Computed values

[r2SCAN+rVV10] BaFe2O4·H2O (Cm, monoclinic): largest atomic moment = 3.44 μB, magnetisation = 0.00 T, lead of parallel spins over the best other order = -474 meV per magnetic atom
[PET-OMAD-S (machine-learned potential)] In4P3As (P-4m2, tetragonal): volume = 26.1 Å³/atom
[anisotropic Eliashberg theory in r2SCAN] RaBaPt (R3m, rhombohedral): superconducting temperature by anisotropic Eliashberg theory in r2SCAN = 0.0 K
[DFT-r2SCAN] LiMn2SbTe (P4mm, tetragonal): largest altermagnetic splitting = 0.73 eV, mean altermagnetic splitting = 0.186 eV, lead of the best altermagnetic order over the best other = 0.7 meV per magnetic atom
[r2SCAN+rVV10] ScSbSeTe2, sheet (remark: doubtful): electron affinity = 4.78 eV
[r2SCAN+rVV10] Hg2InNbF6 (R3, rhombohedral): width of the clear window above the lowest plasmon = 1.77 eV, width of the hyperbolic range of photon energy = 1.59 eV, chroma C* = 7, lightness L* = 75, redness a* = 7, yellowness b* = 2
[DFT-r2SCAN] LiBiSiO5 (Cc, monoclinic): energy of formation = -1.94 eV/atom
[r2SCAN] WS2, doped with 10^20.7 cm⁻³ Nb, grown at 1100 °C with anion share 0.7 (remark: in holes, at the solubility limit): log10 of the doping limit per cm³ = 20.81
[DFT-r2SCAN] LiTiAl6 (Fm-3m): net moment = 0.00 μB/atom
[DFT-r2SCAN] LaPaO4 (R-3m): density = 8.48 g/cm³, cohesive energy = 7.60 eV/atom
[DFT-r2SCAN] Zr5Sb3S (P63/mcm, hexagonal): density = 7.50 g/cm³, cohesive energy = 5.40 eV/atom, states at Fermi level = 0.51 per eV per atom
[DFT (LDA)] B1 lithium fluoride, at 6 GPa: mean electron mass = 0.97 m_e
[DFT-r2SCAN] B1 barium monoxide: theoretical least direct gap = 2.38 eV; vs expt.: smallest direct gap = 3.98 eV (NaCl type, single crystal, 2 K, direct gap at X point)
[r2SCAN+U] Mn9O8Cl2 (R-3m): theoretical least direct gap = 1.73 eV
[DFT-r2SCAN] hexagonal perovskite cesium magnesium trichloride: energy of formation = -2.28 eV/atom
[DFT (LDA)] CaAl2Si2-type BaMg2As2 (P-3m1): volume = 25.7 Å³/atom
[HSE (25% exact exchange, 33% in cubic BN) defect energies in mass action] BAs, doped with 10^19.6 cm⁻³ Be, grown at 850 °C with anion share 0.5 and 10^−1 bar of hydrogen, annealed at 700 °C (remark: in holes, at the solubility limit): log10 of the doping limit per cm³ = 18.89
[DFT-r2SCAN] HfZrO2Se2 (P4mm): net moment = 0.00 μB/atom
[EAM (force field)] gamma titanium monoaluminide, -1.5% biaxial strain in the (001) plane (remark: without LO-TO splitting): top optical phonon = 415 cm-1
[DFT-HSE06] Ba2YBiO6 (R-3, rhombohedral): theoretical least direct gap = 3.80 eV
[DFT-PBEsol] PbCO3 (lead(II) carbonate) (R3m, rhombohedral): theoretical least direct gap = 3.39 eV, theoretical band gap with spin-orbit coupling = 3.03 eV; vs expt.: PbCO3 (Pnma): band gap = 4.4 eV
[PET-OMAD-S+D3(BJ) (machine-learned potential)] 4H-tin(IV) sulfide, 2D sheet, 3 layers: cleavage energy = 0.53 J/m2
[HSE06 with charge correction, and PBE+U band edges corrected to HSE06] Be impurity in AlN: level above the valence edge = 1.002 eV
[DFT-r2SCAN] BaNbTe3 (P63/mmc, hexagonal): share of sunlight that a flat surface absorbs = 61 %, plasmonic quality −ε1/ε2 at 633 nm = 0.00, reflectance at 633 nm = 37 %, transmittance of daylight through a film 10 nm thick = 56 %
[DFT-PBEsol] HfRuNiSi2 (I-4m2): lattice constant a = 3.786 Å, lattice constant c = 9.851 Å, density = 9.279 g/cm³, mean distance to the nearest neighbour = 2.423 Å
[revPBE] ZnPt (Pm-3m, cubic) (remark: doubtful): mean Fermi velocity = 6.333 10⁵ m/s
[r2SCANh] ZnAsP (Pna21, orthorhombic): net moment = 0.00 μB/atom
[DFT-r2SCAN] YCuTe2 (P3m1, trigonal): theoretical band gap = 0.83 eV; vs expt.: YCuTe2 (low-temperature trigonal, P-3m1): band gap = 0.6 eV (ceramic)
[DFT-PBEsol] NbVC (P3m1): elastic constant C44 = 19.40 GPa, Drude plasma energy (mean over directions) = 2.711 eV, Drude plasma energy (in the basal plane) = 2.681 eV, Drude plasma energy (along c) = 2.769 eV, resistivity times mean free path, ρλ (mean over directions) = 19.95 10⁻¹⁶ Ω m², resistivity times mean free path, ρλ (in the basal plane) = 19.95 10⁻¹⁶ Ω m²
[DFT-PBE] KPb2PCl2 (P-6m2): bulk modulus = 30 GPa
[DFT-r2SCAN] sulvanite-type copper tantalum selenide (P-43m, cubic): density = 6.27 g/cm³, cohesive energy = 4.32 eV/atom
[PET-OMat-S (machine-learned potential)] zinc blende boron monophosphide: mean lattice thermal conductivity at 300 K = 407.0 W/(m K), mean lattice thermal conductivity at 300 K with a single isotope of each element = 454.4 W/(m K); vs expt.: thermal conductivity = 350 W/(m K) (300 K)